DFT results

rigid-ion Morse (force field) predicts that orthorhombic perovskite calcium zirconate (under 12 GPa pressure) has a volume of 12.2 Å³ per atom. As measured, CaZrO3 (Pnma) at ambient pressure has a volume of 12.87 Å³/atom (diffraction).